DFT results

r2SCAN run on Gd3CuO6 (C2/m, #12) finished: density = 7.36 g/cm³, energy above competing phases = 54 meV/atom, cohesive energy = 6.23 eV/atom
r2SCAN+rVV10 run on Al2WO6 (P312, #149) finished: density = 6.51 g/cm³, energy above competing phases = 102 meV/atom, cohesive energy = 6.47 eV/atom
PET-OMAD-S (machine-learned potential) run on TiTaAl4 (Amm2, #38), substitutional zinc impurity at the aluminum site (site 2 of 4), 1 in 24 finished: substitution energy = 0.0 eV
PET-OMat-S+D3(BJ) (machine-learned potential) run on GeSSe (P3m1, #156), nanosheet, 1 layer finished: cleavage energy = 0.3 J/m²
r2SCAN's bands fitted to HSE06's (with spin-orbit coupling) run on wurtz-stannite CZSiS, temperature: 300, bands: hse06, carriers: holes, doping: 19 finished: band gap of the bands used, in HSE06 with spin-orbit coupling = 2.64 eV
r2SCAN run on LiZnFe2O4 (I-4m2, #119) finished: largest atomic moment = 3.70 μB, magnetisation = 0.00 T, lead of parallel spins over the best other order = -61 meV per magnetic atom
HSE06 run on Lu2Cr4GaAl (R-3m, #166) finished: theoretical least direct gap = 1.75 eV
r2SCAN run on HfTa10O25 (P-4m2, #115) finished: volume = 14 Å³ per atom
PBEsol run on TaWGe4 (P4/mmm, #123) finished: resistivity at 300 K = 18 μΩ cm
r2SCAN run on PrMgIrSn (F-43m, #216) (remark: 4f moments left out) finished: net magnetic moment = 0.0 μB per atom
r2SCAN+rVV10 run on KSnBiAs2 (R3m, #160) finished: volume = 30 Å³ per atom
r2SCAN run on LiVO3 (lithium metavanadate) (R3c, #161) finished: theoretical band gap = 2.7 eV [experimental value: LiVO3 (C2/c): band gap = 3.1 eV (powder, 295 K, diffuse reflectance)]
r2SCAN run on LiMn3N (Pm-3m, #221) finished: largest atomic moment = 3.24 μB, magnetisation = 0.00 T, size of the spin polarisation at Fermi level = 0.0 %, lead of parallel spins over the best other order = -38 meV per magnetic atom
PBEsol run on Hf2ZrC3 (P-3m1, #164) finished: density of states within about 0.2 eV of the Fermi level = 0.144 states/eV per atom, Drude plasma energy (mean over directions) = 3.406 eV, Drude plasma energy (in the basal plane) = 3.400 eV, Drude plasma energy (along c) = 3.419 eV, resistivity times mean free path, ρλ (mean over directions) = 28.56 10⁻¹⁶ Ω m², resistivity times mean free path, ρλ (in the basal plane) = 28.86 10⁻¹⁶ Ω m²
r2SCAN run on α-strontium monouranate, temperature: 300 finished: free path beyond which half of the heat is carried at 300 K by the Boltzmann equation in r2SCAN = 20.9 nm
PBE run on ZrTi2Nb6 (P-3m1) finished: bulk modulus = 143 GPa